First-principles data

Calculations on 10H-SZn [P6₃mc, No. 186] (-2.4% biaxial strain in the (0001) plane) with r²SCAN yield a volume of 19 Å³ per atom. As measured, unstrained SZn (10-layer polytype, P63mc) has a volume of 19.76 Å³/atom (diffraction).
Calculations on Mg2FeIr5Si2 [P4/mbm] with r²SCAN yield a mean Bader charge (Mg) of 1.67 e, a mean Bader charge (Fe) of 0.79 e, a mean Bader charge (Ir) of -1.42 e and a mean Bader charge (Si) of 1.48 e.
With HSE, we obtain for MnO₆PoSb [Cc, No. 9] a calculated least direct gap of 2.70 eV and a calculated band gap with spin-orbit coupling of 2.35 eV.
With r2SCAN+rVV10, we obtain for CaCl₆NaSc [P-31c, No. 163] a hole mass (in the ab plane) of 10 m_e and a hole mass (along c) of 1.1 m_e.
With r²SCAN, we obtain for B₄Nb₂Ta [Immm, No. 71] an interband ε2 (3 eV) of 16 and an interband ε2 (5 eV) of 12.
Calculations on FO₃PSn [P2₁/c, No. 14] with r2SCAN+rVV10 yield a bulk modulus of 26 GPa.
With r²SCAN, we obtain for Bi₃NbO₉Ti [P2₁, No. 4] an elastic constant (C11) of 184 GPa, an elastic constant (C12) of 10.4 GPa, an elastic constant (C13) of 61.9 GPa, an elastic constant (C22) of 142 GPa, an elastic constant (C23) of 40.2 GPa and an elastic constant (C33) of 123 GPa.
With r²SCAN, we obtain for La₂Rh₃ [Fdd2, No. 43] a field gradient Vzz (La) of 8.65 ×10²¹ V/m², a field gradient's asymmetry (La) of 0.53, a quadrupole coupling size (La) of 43.1 MHz and a highest NQR line (La) of 8.97 MHz.